DFT results

## brucite magnesium hydroxide (P-3m1)
r2SCAN+rVV10 results
modulus of rigidity (G): 45.6 GPa
Young's modulus E: 109 GPa
Poisson's ratio: 0.20
volumetric mass density: 2.47 g/cm^3
bulk modulus (K): 54.7 GPa
elastic anisotropy (universal index): 0.95
observed: shear modulus 35.8 GPa (Brillouin elastic constants), density 2.39 g/cm³ (brucite), bulk modulus 46 GPa (Brillouin scattering)

## Na8Sr (I4/mmm)
r2SCAN meta-GGA results
formation energy per atom: 0.02 eV/atom

## As4Pd4VZr2 (Pm)
r2SCAN meta-GGA results
maximum ρλ over the transport axes: 131 ×10⁻¹⁶ Ω m²

## CoBO3 (R-3c)
r2SCAN+U results
B–O nearest-neighbor distance: 1.37 Å
Co–O nearest-neighbor distance: 1.92 Å

## BiO8SbV2 (C2)
r2SCAN meta-GGA results
volumetric mass density: 4.83 g/cm^3
formation energy ΔEcp relative to the most competing phases: 37 meV/atom
E_coh: 5.14 eV/atom

## RhSc4Zr (P4/mmm)
AM05 results
DOS near EF (about ±0.2 eV): 1.324 states/eV per atom

## Sr2ScSbO6 (P21/c), neutral Sb vacancy, Sb-rich
r2SCAN+rVV10 results
formation energy E_f: 12.61 eV

## YSF (R-3m)
r2SCAN meta-GGA results
me* (∥ ab): 0.64 m_0
electron effective mass along c: 0.71 m_0

## Zr2CuAl (P4/mmm)
DFT-LDA results
volume: 17.0 A^3/atom

## AsIn2O8W (Cmmm), constrained to the WIn2SbO8 lattice
TPSS results
DOS near EF (about ±0.4 eV): 0.105 states/eV per atom

## SiZn (Pnma)
r2SCAN meta-GGA results
DOS near EF (about ±0.4 eV): 0.225 states/eV per atom

## Nb6VSn (Pm-3)
r2SCAN meta-GGA results
remark: metallic, and in good metals electrons carry most of the heat
ratio of bulk to shear moduli (K/G): 2.10
longitudinal sound velocity: 5.77 km s⁻¹
transverse speed of sound: 3.11 km s⁻¹
average elastic wave velocity vm: 3.47 km s⁻¹
θ_Debye: 395 K
minimum lattice thermal conductivity κ_min: 0.97 W/m·K

## Ag4AuZn3 (Pmm2)
r2SCAN meta-GGA results
N(EF) including spin-orbit coupling: 0.25 per eV per atom

## Ag2Cl7CsK2 (I4/mmm)
r2SCAN+rVV10 results
Ag–Cl nearest-neighbor distance: 2.53 Å
K–Cl nearest-neighbor distance: 3.06 Å
Cs–Cl nearest-neighbor distance: 3.58 Å

## IrLaMgSi2 (I-4m2)
r2SCAN meta-GGA results
D(EF): 0.38 per eV per atom

## Ag9InMg2 (P4/mmm)
r2SCAN meta-GGA results
volume-specific absorption cross-section σ_abs/V of a small sphere in H₂O (400–700 nm): 25 μm²/μm³
volume-specific absorption cross-section σ_abs/V of a small sphere in H₂O (700–1350 nm): 0.73 μm²/μm³

## Ba3Hf2O7 (I4/mmm), point defect Nb_Hf
r2SCAN with HSE06 band edges results
remark: further charges may be stable
luminescence band width at 300 K for capture of a hole by the defect with charge 0: 0.66 eV

## amorphous InGaZnO4, point defect F_O, arithmetic mean over sites, Fermi level at EV, with respect to molecular F2 and molecular O2
r2SCAN meta-GGA results
remark: the same calculation in HSE06 failed its lab check; a learned potential made the glass; only 2 of 6 sites gave a value
defect formation energy (q = -1): 2.08 eV

## N2O3Ti3 (Cm), point defect Ti_i, in equilibrium with the host's decomposition products
r2SCAN with HSE06 band edges results
formation energy at the VBM for charge state +3: -4.66 eV

## Ga5Rh3Y2 (Ibam)
r2SCAN meta-GGA results
volumetric mass density: 7.86 g/cm^3
formation energy ΔEcp relative to the most competing phases: -37 meV/atom
E_coh: 4.75 eV/atom
Fermi-level density of states: 0.37 per eV per atom

## wurtzite zinc selenide, (11-20) in-plane biaxial strain of +2%
DFT (PBEsol) results
lowest optical-branch frequency at the BZ center (negative for an imaginary mode): 56.49 cm⁻¹
average κL at 300 K: 14.29 W/m·K
lattice contribution to the thermal conductivity normal to the c axis at 300 K: 14.12 W/m·K
κL,c(300 K): 14.65 W/m·K
Tr(κL)/3 at 300 K with zero isotopic mass variance: 14.98 W/m·K
observed: unstrained ZnSe (F-43m): thermal conductivity 19 W/(m K) (300 K), thermal conductivity 0.19 W/(cm K) (298 K)

## C13H8ClCuN5O (P21/m)
r2SCAN+rVV10 shifted to the HSE06 gap results
photon energy at which the direct absorption coefficient reaches 1 μm⁻¹: 3.61 eV
computed absorption threshold measured from the band-gap energy: 0.18 eV
photon energy at which the direct absorption coefficient reaches 10 μm⁻¹: 4.93 eV
direct-transition absorption coefficient α(589 nm): 0.00 per μm
limiting efficiency of a 0.5-micrometre-thick solar cell based on the direct absorption spectrum: 0.3 %

## Fe5Mn3 (R32)
MEAM (force field) results
compression modulus: 150 GPa

## AlCuSSe (I212121), point defect Se_S, in the growth regime where the defect forms most readily
r2SCAN with HSE06 band edges results
formation energy at the VBM for charge state 0: -0.02 eV